First-principles data

When rhombohedral magnesium gallium selenide (MgGa2Se4) (R-3m, #166) is calculated with HSE06, the calculated band gap is 1.26 eV. Experiment gives it a band gap of 2.2 eV (290 K, optical absorption).